formula, symmetry, case, theory, remark, result, measured
B4AsN3, P-43m, -, vdW-DF3-opt2, -, volume per atom 7.8 Å3/atom, -
CsRbBr2Cl4, R-3m, 1 + 1 superlattice, MS2, doubtful: it includes the strain energy of another functional's geometry, ΔEf -1.21 eV per atom, -
ScZr2Sb, P42/mmc, -, PBEsol, -, bulk elastic modulus 100 GPa, -
Sr2PdP2, C2/m, -, r²SCAN, -, elastic stiffness C44 36.2 GPa; elastic stiffness C55 48.2 GPa; elastic stiffness C66 28.5 GPa; elastic stiffness C15 -11.7 GPa; elastic stiffness C25 2.8 GPa; elastic stiffness C35 -6.4 GPa, -
Al2Cu3Mn, "P4/mmm, no. 123", -, MACE-MPA-0 (machine-learned potential), not the ground state, elastic modulus C44 84.36 GPa; Hill-averaged Poisson ratio 0.379, -
"CoSi2/Si (110) interface, with Sn segregated at the interface", -, -, r²SCAN, -, energy per unit interface area 1.18 J m⁻², -
PtCo2Cr, "P4/mmm, no. 123", -, r2SCAN + SOC, -, Cr orbital magnetic moment (spin quantization axis along c) 0.023 μB; Co orbital magnetic moment (spin quantization axis along c) 0.081 μB; Pt orbital magnetic moment (spin quantization axis along c) 0.056 μB; orbital contribution to the Cr magnetic moment with spins oriented along the a axis 0.007 μB; orbital contribution to the Pt magnetic moment with spins oriented along the a axis 0.040 μB, -
GaGeS, "R-3m, no. 166", holes, r2SCAN + SOC, "The undoped crystal's own electrons and holes change the coefficient by 10 μV/K or more up to 10¹⁸ per cm³ at 600 K and up to 10¹⁹ at 900 K, and the second set's often at heavier doping and lower temperature too. Those values, of which some even have their sign reversed, hang on the gap, and on giving electrons and holes the same relaxation time. r2SCAN usually makes a gap too narrow. HSE06 gives these bands a gap of 0.67 eV", 900 K Seebeck coefficient when doped to 1e+18 carriers per cubic centimeter -10 μV K⁻¹; 900 K Seebeck coefficient when doped to 1e+19 carriers per cubic centimeter 239 μV K⁻¹; 900 K Seebeck coefficient when doped to 1e+20 carriers per cubic centimeter 182 μV K⁻¹, -
PdPb2Br6, "P2_1/c, no. 14", electron carriers, r2SCAN + SOC, "The undoped crystal's own electrons and holes change the coefficient by 10 μV/K or more up to 10¹⁸ per cm³ at 900 K, and the second set's often at heavier doping and lower temperature too. Those values hang on the gap, and on giving electrons and holes the same relaxation time. r2SCAN usually makes a gap too narrow. HSE06 gives these bands a gap of 2.34 eV", maximum power factor divided by relaxation time at 300 K 11 ×10¹⁰ W/(m K² s); maximum power factor divided by relaxation time at 600 K 11 ×10¹⁰ W/(m K² s); maximum power factor divided by relaxation time at 900 K 8.9 ×10¹⁰ W/(m K² s), -
NpO2Br, P21/m, -, r2SCAN+rVV10 shifted to the HSE06 gap, -, "calculated energy difference ΔE (absorption onset minus band gap) 0.18 eV; photon energy at which the direct absorption coefficient reaches 10 μm⁻¹ 3.08 eV; coefficient of direct absorption for 589 nm light 0.00 per μm; ideal solar cell efficiency η (thickness L = 0.5 μm, direct absorption) 11.3 %", -
CuMnKAs2, "I-4m2, no. 119", -, r²SCAN, -, volume per atom 22.0 Å3/atom, -
HfV3P2, I4mm, +1.5% biaxial strain in the (110) plane, PET-OMAD-S (machine-learned potential), -, frequency of the lowest Γ-point optical mode (negative values denote imaginary frequencies) 118.1 cm⁻¹, -
La3Ga2P, Cmmm, -, SCAN, the magnetic order is undecided, magnetic moment 0.07 μ_B/atom, -
ordered Zr0.5Ti0.5, "Pmc2_1, no. 26", -, r²SCAN, -, shortest Ti–Ti bond length 2.90 Å; nearest-neighbour bond length d(Zr–Ti) 2.95 Å, -
WFePt6, P4/mmm, -, vdW-DF-cx, -, magnetic moment 0.00 μ_B/atom, -
AuAsF6, "Ia-3, no. 206", -, HSE06, -, "calculated Eg^dir 2.54 eV; calculated band-gap energy (incl. SOC) 2.04 eV; calculated direct gap Eg,dir with spin-orbit coupling included 2.04 eV", -
cubic GaMn3, "Fm-3m, no. 225", +1% (111) biaxial strain, r²SCAN, doubtful, strain energy 1.618 meV atom⁻¹; mean in-plane stress (negative in compression) 2.315 GPa, -
SnInMgCa, "Pmmm, no. 47", -, r²SCAN, -, Sn 5p electron count per atom (filled states) 3.4; occupied Sn 5p band centre relative to EF -2.31 eV, -
SiO2, "I-42d, no. 122", -, r²SCAN, signs depend on the cell's orientation, r41^el -0.36 pm/V; r63^el -0.36 pm/V, -
Be3N2, P63/mmc, -1.2% biaxial strain in the (0001) plane, r²SCAN, -, volume per atom 6.6 Å3/atom, unstrained Be3N2 (Ia-3): volume = 6.75 Å³/atom (diffraction)
NaLa2PaSe6, R3, -, r2SCAN+rVV10, -, ab-plane effective electron mass 45 m_e, -
In4Sr3, "Immm, no. 71", -, r²SCAN, -, free-carrier plasma energy without interband screening 3.89 eV; smallest principal Drude plasma energy ħω_p 1.85 eV; lowest plasmon frequency 10.45 eV; −ε1/ε2 at 633 nm 0.20; solar energy absorption of an opaque layer 41 %; visible light transmission (VLT) through a 10 nm film 28 %, -
Mn11Si5, "Pm-3m, no. 221", "Si_Mn[0] (next to 3 Mn and 5 Si), 32-atom supercell", r²SCAN, doubtful, density of states within about 0.4 eV of the Fermi energy 0.500 states/eV per atom; electron spin polarization in an energy window around EF 82.55 %; cell spin magnetic moment 5 μB; maximum site-projected spin moment 2.892 μB, -
Y2Zn5Ga3, Ibam, -, r²SCAN, -, intraband plasma frequency 4.97 eV; rms Fermi velocity ⟨v_F²⟩^(1/2) 7.75 ×10⁵ m/s; bulk resistivity × electron mean free path 16.6 ×10⁻¹⁶ Ω m²; lowest free-carrier plasma energy 4.70 eV; max. plasma freq. 5.33 eV; best-axis ρλ 13.9 ×10⁻¹⁶ Ω m², -